crystal & space group & case & functional & remark & result & measured \\
\hline
MoCr4Al & F-43m & - & r2SCAN meta-GGA & - & a 6.723 Å; calculated density 7.235 g/cc; ⟨d$_{NN}$⟩ 2.511 Å & - \\
cubic MgRhCoSi & F-43m, cubic & - & r2SCAN meta-GGA & - & a 5.812 Å & - \\
rhombohedral MgNi$_2$IrO$_6$ & R3, rhombohedral & cobalt-for-nickel substitution (CoNi) (site 1 of 2), 1 out of 8 & r2SCAN meta-GGA & doubtful & a 5.014 Å; lattice parameter c 13.64 Å; mean dopant-site bond length (CN = 6) 1.929 Å; ΔV$_{atom}$/V$_{atom}$ -0.286 % & - \\
CoSe & - & free-standing 2D crystal, bilayer, 180° twist, Se on top of Se & r²SCAN+rVV10 & - & a 3.679 Å; ⟨d$_{NN}$⟩ 2.261 Å; thickness t measured between outermost atomic centres 9.457 Å; centre-to-centre interlayer spacing 6.397 Å & - \\
InAlP2 & P-4m2 & +0.5% biaxial strain in the (110) plane & r2SCAN meta-GGA & - & a 4.013 Å; lattice parameter c 5.718 Å; calculated density 3.674 g/cc; ⟨d$_{NN}$⟩ 2.429 Å; shortest Al–neighbor distance in the first coordination shell 2.391 Å; largest Al–ligand distance in the first coordination shell 2.391 Å & - \\
monoclinic CsInS$_2$ & C2/c, monoclinic & - & r2SCAN meta-GGA & doubtful: two programs disagree under PBEsol & a 8.267 Å & - \\
monoclinic Lu$_3$ScC$_2$F$_4$ & Cm, monoclinic & - & r2SCAN meta-GGA & doubtful: two programs disagree under PBEsol & a 14.82 Å & - \\
monoclinic Ta$_2$MoGe$_2$Si$_4$ & C2, monoclinic & under 9 GPa pressure & r2SCAN meta-GGA & - & a 4.696 Å; length of lattice vector b 8.219 Å; lattice parameter c 6.527 Å; calculated density 9.432 g/cc; ⟨d$_{NN}$⟩ 2.534 Å; shortest Mo–neighbor distance in the first coordination shell 2.534 Å & - \\
tetragonal TlInTe$_2$ & I4/mcm, tetragonal & - & vdW-DF2 & - & a 9.046 Å; lattice parameter c 7.609 Å & a = 8.494, c = 7.181 Å (diffraction) \\
orthorhombic K$_3$AgO$_2$ & Ibam, orthorhombic & - & HSE06 hybrid DFT & - & a 6.069 Å; length of lattice vector b 11.97 Å; lattice parameter c 6.885 Å; calculated density 3.414 g/cc; ⟨d$_{NN}$⟩ 2.381 Å & K3AgO2 (P212121): density 3.45 g/cm³ (single crystal) \\
orthorhombic Ti$_6$Nb$_3$FeCo$_2$ & Cmmm, orthorhombic & - & GGA-PBEsol & - & a 4.225 Å; length of lattice vector b 12.63 Å; lattice parameter c 6.645 Å; calculated density 6.928 g/cc; ⟨d$_{NN}$⟩ 2.617 Å & - \\
α-Bi$_2$O$_2$(SeO$_3$) & Aem2, orthorhombic & - & revPBE+D3 & - & a 11.372 Å; length of lattice vector b 16.381 Å; lattice parameter c 5.526 Å & a = 11.425, b = 16.244, c = 5.487 Å (293 K, diffraction, on the paper's own axes) \\
monoclinic Ga$_2$Sc$_3$N$_5$ & C2/m, monoclinic & - & r2SCAN meta-GGA & - & a 9.735 Å; length of lattice vector b 4.463 Å; lattice parameter c 6.836 Å; calculated density 5.321 g/cc; ⟨d$_{NN}$⟩ 2.122 Å; interaxial angle β in the conventional cell 133.7 degrees & - \\
orthorhombic Mg$_3$HgS$_4$ & Cmmm, orthorhombic & - & r2SCAN meta-GGA & - & a 7.493 Å; length of lattice vector b 10.61 Å; lattice parameter c 3.748 Å; calculated density 4.479 g/cc; ⟨d$_{NN}$⟩ 2.617 Å & - \\
triclinic C$_{14}$N$_2$H$_6$SeS & P1, triclinic & - & r²SCAN+D3(BJ) & - & a 3.836 Å; length of lattice vector b 5.880 Å; lattice parameter c 12.29 Å; calculated density 1.908 g/cc; ⟨d$_{NN}$⟩ 1.254 Å; shortest Se–neighbor distance in the first coordination shell 1.865 Å & - \\
A15 V$_3$Au & Pm-3n, cubic & lithium-for-gold substitution (Li$_\text{Au}$), 1 out of 8 & r2SCAN meta-GGA & - & a 4.823 Å; mean dopant-site bond length (CN = 12) 2.615 Å; ΔV$_{atom}$/V$_{atom}$ -1.069 % & - \\
tetragonal MgAu$_2$F$_{12}$ & P-4m2, tetragonal & - & r²SCAN+D3(BJ) & - & a 5.928 Å; lattice parameter c 6.412 Å; calculated density 4.763 g/cc; ⟨d$_{NN}$⟩ 1.946 Å & - \\
trigonal MgZn$_2$S$_2$Se & P3m1, trigonal & - & r2SCAN meta-GGA & - & a 3.932 Å; lattice parameter c 19.41 Å & - \\
trigonal Co$_2$AlSi$_2$ & P-3m1, trigonal & biaxial ε$_∥$ = +1%, (0001) plane & r2SCAN meta-GGA & - & a 3.932 Å; lattice parameter c 4.561 Å; calculated density 5.464 g/cc; ⟨d$_{NN}$⟩ 2.271 Å; shortest Al–neighbor distance in the first coordination shell 2.386 Å; largest Al–ligand distance in the first coordination shell 2.386 Å & - \\
stannite Cu$_2$ZnSiTe$_4$ & I-42m, tetragonal & - & HSE06 hybrid DFT & - & a 5.999 Å; lattice parameter c 11.97 Å; calculated density 5.636 g/cc; ⟨d$_{NN}$⟩ 2.570 Å; mean bond length at the Cu site for 4-fold coordination 2.577 Å & a = 5.972, c = 11.797 Å (stannite, 300 K), density 5.77 g/cm³ (stannite, 300 K, X-ray) \\
monoclinic Cd$_2$Sn$_2$P$_3$Sb & C2, monoclinic & biaxial ε$_∥$ = +4.5%, (010) plane & r2SCAN meta-GGA & - & a 13.93 Å; length of lattice vector b 5.743 Å; lattice parameter c 6.397 Å; calculated density 4.915 g/cc; ⟨d$_{NN}$⟩ 2.616 Å; shortest Cd–neighbor distance in the first coordination shell 2.613 Å & - \\
tetragonal MgMnSe$_2$ & P-4m2, tetragonal & biaxial ε$_∥$ = +1%, (001) plane & GGA-PBEsol & - & a 4.207 Å; lattice parameter c 5.738 Å; calculated density 3.878 g/cc; ⟨d$_{NN}$⟩ 2.533 Å; shortest Mn–neighbor distance in the first coordination shell 2.519 Å; largest Mn–ligand distance in the first coordination shell 2.519 Å & - \\
rhombohedral CdZn$_6$S$_7$ & R3m, rhombohedral & - & r2SCAN meta-GGA & - & a 3.849 Å; lattice parameter c 66.51 Å; calculated density 4.257 g/cc; ⟨d$_{NN}$⟩ 2.341 Å & - \\
orthorhombic C$_3$H$_{20}$N$_4$O$_{10}$ & Fmm2, orthorhombic & under 1 GPa pressure & r²SCAN+D3(BJ) & - & a 6.813 Å; length of lattice vector b 15.66 Å; lattice parameter c 10.47 Å; calculated density 1.619 g/cc; ⟨d$_{NN}$⟩ 1.091 Å; shortest O–neighbor distance in the first coordination shell 0.976 Å & C3H20N4O10 (Fmm2): a = 7.192, b = 15.891, c = 10.491 Å (diffraction, on the paper's own axes) \\